Calculated properties

Q: What does r2SCAN+rVV10 shifted to the HSE06 gap give for BiCa<sub>3</sub>P (Pmmn)?
A: The refractive index at 589 nm for light polarized along a is 3.73, the real part of the refractive index for E ∥ b at 589 nm is 3.75 and the n<sub>c</sub>(589 nm) is 4.39.

Q: What does DFT-r2SCAN give for La<sub>2</sub>Li<sub>2</sub>Si<sub>3</sub> (Cmcm)?
A: The atomic volume is 21.1 Å³/atom.

Q: What does DFT-r2SCAN give for Dy<sub>2</sub>PbTe<sub>4</sub> (P2/m)?
A: The lattice contribution to the thermal conductivity at 300 K, maximized over direction (Boltzmann equation, r2SCAN functional) is 1.36 W/mK.

Q: What does DFT-r2SCAN give for ordered Ba<sub>0.5</sub>Sr<sub>0.5</sub>PtGa<sub>2</sub> (Amm2)?
A: The number of 4p electrons per gallium atom in filled states is 2.4 and the DOS-weighted average of E − E<sub>F</sub> over occupied Ga 4p states is -2.98 eV.

Q: What does r2SCAN+rVV10 with HSE06 band edges give for Zn on the Te site (Zn<sub>Te</sub>) in TeZn (P6<sub>3</sub>mc) (site 2b at 1/3 2/3 0.22, in the growth that favours it most)?
A: The charge-state -4 formation energy (E<sub>F</sub> at the VB maximum) is 11.32 eV.

Task: estimate the r2SCAN+rVV10 result for Cmcm YSi(111) on P21/c Bi2O3(010) (remark: this method failed a lab check: work of separation).
Answer: ideal work of separation 1.07 J/m2

Task: estimate the DFT-r2SCAN result for ordered Cd<sub>0.25</sub>Zn<sub>0.75</sub>O (R-3m) (-2% biaxial strain in the (0001) plane).
Answer: atomic volume 10.3 Å³/atom

Q: What does DFT-r2SCAN give for Cu<sub>2</sub>La<sub>2</sub>Mg (P4/mbm)?
A: The Bader volume averaged over La sites is 25.4 Å³, the Bader volume averaged over Mg sites is 18.2 Å³ and the Bader volume averaged over Cu sites is 27.1 Å³.

Q: What does r2SCAN+rVV10 give for MoN<sub>4</sub>Sc<sub>3</sub> (I-43m)?
A: The atomic volume is 10.8 Å³/atom.

Q: What does r2SCAN with hybrid band edges give for a GaN channel with an amorphous In<sub>0.8</sub>Hf<sub>0.2</sub>O<sub>1.6</sub> dielectric (remark: a learned potential made the glass)?
A: The valence band offset (VBO, barrier for holes) is 1.247 eV.

Q: What does DFT-HSE06 give for KTlBi (C2/m)?
A: The calculated band gap including spin-orbit coupling is 0.00 eV.

Task: estimate the DFT-r2SCAN result for Zr20Si13 (P2/m).
Answer: calculated VBM–CBM gap 0.00 eV

Task: estimate the a hydrogen-like model (on r2SCAN's band mass) result for Na in an interstitial position (Na<sub>i</sub>) in Ga<sub>4</sub>HgSb<sub>4</sub>Te (R3m) (remark: a hydrogen-like estimate).
Answer: donor level below the CBM 0.00 eV and deepest defect energy level (above the VBM or below the CBM, whichever is closer) 0.00 eV

Q: What does PET-OMat-S (machine-learned potential) give for SSe<sub>2</sub>Te<sub>3</sub>Zn<sub>6</sub> (Pm)?
A: The atomic volume is 25.8 Å³/atom.

Q: What does DFT-r2SCAN give for antifluorite Mg<sub>2</sub>Si (+2% biaxial strain in the (111) plane) (remark: without LO-TO splitting)?
A: The highest-frequency Γ mode without LO–TO splitting is 290 cm-1.
Experimentally, unstrained Mg2Si (Fm-3m) has a highest zone-centre phonon of 266.9 cm⁻¹ (300 K, infrared-active TO mode).

Task: estimate the SCAN+rVV10 result for ordered HfSi<sub>1.5</sub>Ge<sub>2.5</sub> (R3m) (remark: doubtful: it includes the strain energy of another functional's geometry).
Answer: heat of formation 0.27 eV atom⁻¹

Task: estimate the DFT-HSE06 result for Cr<sub>4</sub>InNiS<sub>8</sub> (F-43m).
Answer: calculated VBM–CBM gap 1.54 eV

Q: What does DFT-r2SCAN give for F<sub>6</sub>FeMg (R-3)?
A: The lowest zone-center optical phonon frequency (negative if imaginary) is -702.4 cm-1.

Q: What does DFT-r2SCAN give for GeH<sub>2</sub>K (P1)?
A: The heat of formation is -0.19 eV atom⁻¹.

Q: What does vdW-DF2 give for PbSSeSn (C2/m) (remark: doubtful)?
A: The m<sub>h</sub>* (harmonic average over directions) is 0.140 m_e.

Task: estimate the r2SCAN+rVV10 shifted to the HSE06 gap result for Cl<sub>3</sub>Cs<sub>2</sub>CuF (Immm).
Answer: refractive index at 589 nm for light polarized along a 2.34, real part of the refractive index for E ∥ b at 589 nm 1.63 and n<sub>c</sub>(589 nm) 1.78

Q: What does DFT-PBEsol give for Ta3Ru4Al (R-3m) (remark: without LO-TO splitting)?
A: The highest-frequency Γ mode without LO–TO splitting is 316 cm-1.

Q: What does DFT-r2SCAN give for O<sub>9</sub>Se<sub>2</sub>V<sub>2</sub> (P2<sub>1</sub>/c)?
A: The theoretical density is 3.85 g/cc, the E<sub>hull</sub> (compound itself excluded from the hull) is -2 meV atom⁻¹ and the cohesive energy (E<sub>coh</sub>) is 4.75 eV atom⁻¹.

Task: estimate the DFT-r2SCAN result for K2ZnO2 (Ibam).
Answer: hole effective mass along the b axis 3.1 m_e, m<sub>h</sub>* along c 6.4 m_e and a-axis hole effective mass 12 m_e

Task: estimate the RPA@r2SCAN result for LiZnSbO4 (I-4).
Answer: heat of formation -1.63 eV atom⁻¹

Q: What does r2SCAN+rVV10 give for a film of Ia-3 Lu<sub>2</sub>O<sub>3</sub> (110) on F-43m AlAs (110)?
A: The ideal work of separation is 1.06 J/m2, the shortest nearest-neighbor distance across the interface is 1.78 Å and the interface dipole is -2.14 eV.

Q: What does r2SCAN+rVV10 with HSE06 band edges give for a film of Pmn2<sub>1</sub> WTe<sub>2</sub> (001) on P4<sub>3</sub>2<sub>1</sub>2 Y<sub>2</sub>Ge<sub>2</sub>O<sub>7</sub> (100) (remark: this method failed a lab check: a barrier's change between two metals on one substrate)?
A: The n-type SBH is 1.39 eV and the p-type SBH is 4.44 eV.

Task: estimate the r2SCAN+rVV10 with HSE06 band edges result for substitutional Sb on the Se site (Sb<sub>Se</sub>) in 3R-InSe (site 3a at 0 0 0.28, in the growth that favours it most).
Answer: E<sub>form</sub> (E<sub>F</sub> at midgap) 0.93 eV

Task: estimate the r2SCAN+rVV10 result for AgSSeTeTlZr (P2<sub>1</sub>/m).
Answer: number of 6s electrons per thallium atom in filled states 1.9, DOS-weighted average of E − E<sub>F</sub> over occupied Tl 6s states -5.55 eV, number of 6p electrons per thallium atom in filled states 1.0, number of 4d electrons per silver atom in filled states 9.8, DOS-weighted average of E − E<sub>F</sub> over occupied Ag 4d states -5.10 eV and number of 4d electrons per zirconium atom in filled states 2.7

Q: What does DFT-r2SCAN give for hexagonal Li<sub>2</sub>O<sub>2</sub> (P6<sub>3</sub>/mmc)?
A: The one-dimensional r.m.s. amplitude of vibration of lithium atoms at 0 K is 0.082 Å and the one-dimensional r.m.s. amplitude of vibration of oxygen atoms at 0 K is 0.059 Å.

Task: estimate the DFT-r2SCAN result for Al<sub>3</sub>Ir<sub>2</sub> (I4/mmm).
Answer: majority-minus-minority spin polarisation of the current 0.00 %, minimum directional plasma frequency 1.29 eV, ω<sub>p</sub> (maximum over directions) 3.84 eV, product of bulk resistivity and electron mean free path 21.7 10⁻¹⁶ Ω m², ρλ figure of merit along the optimum axis 15.4 10⁻¹⁶ Ω m² and product of bulk resistivity and mean free path along the least favourable axis 118.6 10⁻¹⁶ Ω m²

Task: estimate the r2SCAN with HSE06 band edges result for substitutional Co on the Zn site (Co<sub>Zn</sub>) in AsPSiZn (I2<sub>1</sub>2<sub>1</sub>2<sub>1</sub>) (remark: further charges may be stable).
Answer: 0–0 transition energy for hole capture starting from charge state -1 1.21 eV, lattice reorganization energy λ (h⁺ capture, initial q = -1) 0.18 eV, mean phonon energy of the q → q + 1 hole-capture transition with q = -1 29 meV, S (Huang–Rhys, lower bound) for h⁺ capture at q = -1 6.1, classical barrier for nonradiative hole capture in charge state -1 1.46 eV and peak emission energy E<sub>em</sub> for hole capture at charge -1 (if radiative) 1.03 eV